DFT results

Calculations on LuSi/Si(110) with r²SCAN with HSE06 band edges yield a Schottky barrier Φ_n of 0.342 eV and a Schottky barrier Φ_p of 0.777 eV.
With DFT-r2SCAN, we obtain for Ca2CuIn3 (Cm, No. 8) a G-modulus of 28.8 GPa, an elastic modulus (E) of 72.3 GPa, a Poisson's ratio ν of 0.26, a density ρ of 5.47 g cm⁻³, a modulus of hydrostatic compression of 49.0 GPa and a universal anisotropy factor A_U of 0.29.
Calculations on BaZnAsF (P4/nmm, No. 129) with DFT-HSE06 yield a calculated E_gap of 1.02 eV.
With DFT-r2SCAN, we obtain for ScPtZn(010) surface (Cmcm, No. 63) (terminated by a half-occupied layer of Zn over Pt) a mean in-plane tensile surface stress of 1.0 N/m.
Calculations on K3Mo2O7Br (P63/mmc) with DFT-r2SCAN yield a calculated E_gap of 3.50 eV.
Calculations on Ni3VSe3S (R3m, No. 160) with DFT-r2SCAN yield a Curie point temperature of 231 K, a mean-field ordering temperature of 421 K, a paramagnetic Curie–Weiss temperature of 421 K and a magnon bandwidth W of 420 meV.
With DFT-r2SCAN, we obtain for Ca4HgCdPb2 (R-3m, No. 166) a 3d-projected local density of states at the Fermi level per eV per calcium atom of 0.12, a 5d-projected local density of states at the Fermi level per eV per mercury atom of 0.001, a 4d-projected local density of states at the Fermi level per eV per cadmium atom of 0.001, a 6s-projected local density of states at the Fermi level per eV per lead atom of 0.011 and a 6p-projected local density of states at the Fermi level per eV per lead atom of 0.063.
Calculations on a substitutional N impurity at the Se site in Cu6TaNbSe8 (F-43m, No. 216) (atomic position 16e: 0.12, 0.12, 0.12) with DD-RSH-CAM yield a charge-state transition level (0/+1) referenced to the VBM of 0.57 eV, a charge-state transition level (0/+1) under the CBM of 2.16 eV, a charge-state transition level (−1/0) referenced to the VBM of 1.20 eV and a charge-state transition level (−1/0) under the CBM of 1.54 eV.
With r²SCAN with HSE06 band edges, we obtain for a substitutional Cl impurity at the O site in ilmenite-type ZnGeO3 (R-3, No. 148) (in the growth limit that most favours this defect) a formation energy in the 0 charge state with the Fermi level at the valence band maximum of 3.85 eV.
Calculations on Si(110) [Fd-3m] on YF3(010) [Pnma], coincidence cell 2 with r²SCAN+rVV10 yield a work of separation per unit area of 0.562 J m⁻², a closest atomic contact across the interface of 1.71 Å and an interface dipole potential step ΔV of 0.992 eV.
Calculations on GeMo2SiSb2 (P-4m2, No. 115) with DFT-PBEsol yield a lowest Γ-point phonon frequency excluding acoustic modes (imaginary reported as negative) of 105.6 cm^-1.
With r²SCAN+rVV10 shifted to the HSE06 gap, we obtain for Sr4GeAs4 (P4_2/nmc, No. 137) a n_⊥c (λ = 589 nm) of 3.45 and a n_c(589 nm) of 3.46.
With HSE06 with r²SCAN's spin-orbit shift, we obtain for monolayer GeI2 stacked on monolayer PtSSe a calculated E_g(bottom layer) of 2.11 eV and a calculated E_g(top layer) of 2.66 eV.
With r²SCAN+U, we obtain for Sr9Cr5O18 (Cmc21) a mean atomic volume of 13.7 Å³ per atom. In experiments on it, the volume is 13.70 Å³/atom (diffraction).
Calculations on CoAl(100) [Pm-3m] on MgO(100) [Fm-3m] with r²SCAN+rVV10 yield a closest atomic contact across the interface of 2.02 Å and an interface dipole potential step ΔV of 2.42 eV.
With r²SCAN+rVV10, we obtain for Ba4CaLa3Te8 (R-3m) an elastic modulus c11 of 71.9 GPa, an elastic modulus c12 of 21.8 GPa, an elastic modulus c13 of 34.2 GPa, an elastic modulus c33 of 63.6 GPa, an elastic modulus c44 of 37.4 GPa and an elastic modulus c14 of -16.8 GPa.
With DFT-r2SCAN, we obtain for Sc2ZnIn (P4/mmm) an absorption cross section per unit volume of a small sphere in water from 400 to 700 nm of 15 μm²/μm³ and an absorption cross section per unit volume of a small sphere in water from 700 to 1350 nm of 3.7 μm²/μm³.
Calculations on La2MgAl3 (R-3m) with DFT-r2SCAN yield a wavelength of the dip in R(λ) of 660 nm and a dip reflectance of 59 %.
With DFT-PBEsol, we obtain for HfNbMo2C4 (Pmm2) a lowest Γ-point phonon frequency excluding acoustic modes (imaginary reported as negative) of 67.47 cm^-1.
With DFT-r2SCAN, we obtain for Mg4Zn3Sn (P4/mmm, No. 123) a L* of 90, a redness (a*) of 1, a color parameter b* of -2 and a metric chroma C*_ab of 3.
Calculations on a dilute substitutional C impurity at the Si site in B20 MnSi (P2_13, No. 198) with DFT-r2SCAN (remark: with a chemical potential of -0.14 eV for the replaced atom) yield a dissolution energy from the elemental solute of 2.99 eV.
Calculations on CdMn2UO6 (R3, No. 146) (temperature: 300) with Boltzmann equation in the hybrid HSE06 yield a HSE06 mean relative line width of the phonon modes at room temperature from the Peierls-Boltzmann equation of 5.02 % and a ratio of coherences' conductivity κ_C to total lattice thermal conductivity at room temperature (Boltzmann equation, HSE06) of 21.47 %.
With DFT-r2SCAN, we obtain for ScMgPt2Ga4 (Amm2, No. 38) a bare Drude plasma energy of 4.88 eV, a minimum Drude plasma frequency over polarization directions of 4.43 eV, a position of the lowest plasmon resonance of 14.95 eV, a plasmonic FOM (−Re ε/Im ε) at 633 nm of 0.01, an opaque-surface solar absorptance α_sol of 39 % and a daylight transmittance of a 10 nm film of 22 %.
Calculations on HfZrCl8 (C2, No. 5) (gap: HSE06, wavelength: 589, thickness: 500) with r²SCAN+rVV10 with independent particles and HSE06's gap, at long wavelengths yield a static refractive index in the independent-particle approximation of 1.96 and a Δn(ω→0) in the IPA of 0.054.
With rev-vdW-DF2, we obtain for 1T-CrTe2 (P-3m1) a spin magnetic moment μ_S on the chromium atom of 2.67 Bohr magnetons.
Calculations on Mg (Im-3m) with DFT-r2SCAN yield a reflectance at a wavelength of 450 nm of 92 %, a reflectance at a wavelength of 550 nm of 91 %, a reflectance at a wavelength of 633 nm of 92 % and a reflectance at a wavelength of 650 nm of 92 %.
With DFT-r2SCAN, we obtain for CsCuBr3 (I4/mmm, No. 139) (uniaxial strain ε = +0.8% along [001]) an E(ε) − E(0) of 0.124 meV/atom and a uniaxial tensile stress (negative in compression) of 0.190 GPa.
With HSE06 + spin-orbit coupling, we obtain for the InxGa1−xAs (x = 0.875)/InxAl1−xAs (x = 0.75) interface, pseudomorphic on InP(001) a barrier height for electrons going from the first layer to the second layer of 0.340 eV, a barrier height for holes going from the first layer to the second layer of 0.169 eV, a calculated E_g(first layer) of 0.369 eV and a calculated E_g(second layer) of 0.878 eV.
With DFT-r2SCAN, we obtain for Y5RhSe4 (I4/mmm, No. 139) a calculated E_gap of 0.00 eV.
With r²SCAN+rVV10, we obtain for Sn2SeBrCl (P2/c, No. 13) an energy above the convex hull of 100 meV/atom, a cohesive energy of the solid of 3.20 eV/atom, a density ρ of 4.55 g cm⁻³ and a formation energy with SOC of -0.704 eV/atom.
With r²SCAN+D4, we obtain for AgTe (Pmmn, No. 59) a mean atomic volume of 25.8 Å³ per atom. Experiment gives AgTe (Pnma) a volume of 25.74 Å³/atom (diffraction).
Calculations on C10H10Br4Cl2CuN2 (C2/c, No. 15) with r²SCAN+rVV10 yield a conduction-band density-of-states effective mass of 16 m_e, a 300 K effective density of conduction-band states N_C of 1.5e+21 cm^-3, a splitting between the lowest CB and the next like-spin CB of 1.66 eV, an effective mass (holes) of 22 m_e, a m_h* (DOS) of 12 m_e and an effective density of states in the valence band at room temperature of 1e+21 cm^-3.